According to PET-OMat-S (machine-learned potential), Pb3Mg3SSe5 (#156) (remark: without LO-TO splitting) has a top zone-centre optical mode of 294 cm^-1.
According to GGA-PBEsol, LiAgPb2Br6 (#146) (remark: without LO-TO splitting) has a top zone-centre optical mode of 208 cm^-1.
According to PET-OMat-S+D3(BJ) (machine-learned potential), As4S2TeSeCl4 (#8) (remark: doubtful: it relaxed to a cell whose proportions differ from the given one's by over 8%; without LO-TO splitting) has a top zone-centre optical mode of 330 cm^-1.
According to PET-OMAD-S (machine-learned potential), AgPt3 (#47) (remark: without LO-TO splitting) has a top zone-centre optical mode of 194 cm^-1.
According to r2SCAN+rVV10, La3SbS6 (Cmc21) (remark: has imaginary modes; without LO-TO splitting) has a top zone-centre optical mode of 321 cm^-1.
According to r²SCAN, Chevrel-phase YMo6S8 (remark: without LO-TO splitting) has a top zone-centre optical mode of 436 cm^-1.
At the r²SCAN level, YGa (Cmcm) (on the lattice of YSi) (remark: without LO-TO splitting) shows a top zone-centre optical mode of 234 cm^-1.
According to r2SCAN+D3(BJ)-ATM, B1 strontia ((001) in-plane biaxial strain of -0.8%) (remark: without LO-TO splitting) has a top zone-centre optical mode of 236 cm^-1. In experiments on unstrained SrO (Fm-3m), the highest zone-centre phonon is 224 cm⁻¹.